trigonal C<sub>2</sub>Cs<sub>2</sub>Pt (P-3m1, No. 164) / DFT-PBE / lowest q = 0 optical phonon frequency ν<sub>opt</sub> (minus sign if imaginary): 26.11 cm-1
zinc-blende mercury telluride / DFT-PBEsol (remark: doubtful) / mean linear thermal expansivity at 300 K: 4.956 ppm/K [expt.: linear thermal expansion coefficient 4 10⁻⁶/K (zincblende, 300 K)]
cubic AlBr<sub>6</sub>Cs<sub>2</sub>K (Fm-3m, No. 225) / r2SCAN+rVV10 / mass density: 3.91 g/cm³ / ΔE vs. competing phases: 31 meV atom⁻¹ / cohesive energy of the solid: 3.27 eV atom⁻¹
Sn3GeTeS3 (Pmn21) / DFT (r2SCAN) / E<sub>form</sub>: -0.36 eV atom⁻¹
cubic BaGa (Pm-3m, No. 221) / DFT (r2SCAN) / volume per atom: 34.7 Å3/atom
orthorhombic Mg<sub>4</sub>Se<sub>5</sub>Sr (Imm2, No. 44) / DFT (r2SCAN) / calculated direct gap E<sub>g</sub>^dir: 2.24 eV
rhombohedral Al<sub>2</sub>Ba<sub>3</sub>H<sub>2</sub>Si<sub>2</sub> (R-3m, No. 166) / r2SCAN+rVV10 / volume per atom: 25.0 Å3/atom
tetragonal BeGeMgSe<sub>4</sub> (I-4, No. 82) / r2SCAN with spin-orbit coupling / α<sub>R</sub> (CBM, r2SCAN): 0.04 eV Å / valence-band-edge valley splitting calculated with r²SCAN: 0.000 meV
α-molybdenum diboride (P6/mmm, No. 191), at 10 gigapascals / DFT-PBEsol / Debye temperature Θ<sub>D</sub> from the average sound velocity: 796.4 K [expt.: MoB2 (phase not stated) at ambient pressure: Debye temperature 534 K (calorimetric, low-temperature heat capacity)]
tetragonal AuZr<sub>2</sub> (I4/mmm, No. 139) / DFT (r2SCAN) / calculated bandgap: 0.00 eV
cubic Ba<sub>3</sub>S<sub>4</sub>Sn (Pm-3m, No. 221) / r2SCAN+rVV10 / net magnetic moment μ: 0.00 μB per atom
orthorhombic Cs<sub>2</sub>O<sub>11</sub>V<sub>4</sub> (Pmm2, No. 25) / r2SCAN+rVV10 / modulus of elasticity in shear: 17 GPa / modulus of elasticity in tension: 45 GPa
L21 AlPd<sub>2</sub>Sc / AM05 / electronic DOS in a window of about ±0.2 eV centered on the Fermi energy: 0.477 states/eV per atom / average Fermi velocity: 6.320 10⁵ m/s
c-boron nitride, +3% [110] uniaxial strain / DFT-PBEsol / calculated minimum direct band gap: 8.253 eV [expt.: BN (hexagonal (h-BN), P63/mmc): smallest direct gap 6.4 eV (film, 300 K, photocurrent spectroscopy)]
orthorhombic Ni<sub>2</sub>O<sub>4</sub>Zn (Imma, No. 74) / DFT-PBE / net magnetic moment μ: 0.11 μB per atom
wolframite-type ScTaO4 (P2/c), (001) surface, 5.1 Å film / SevenNet-0+D3(BJ) (machine-learned potential) / surface energy γ: 1.42 J m⁻²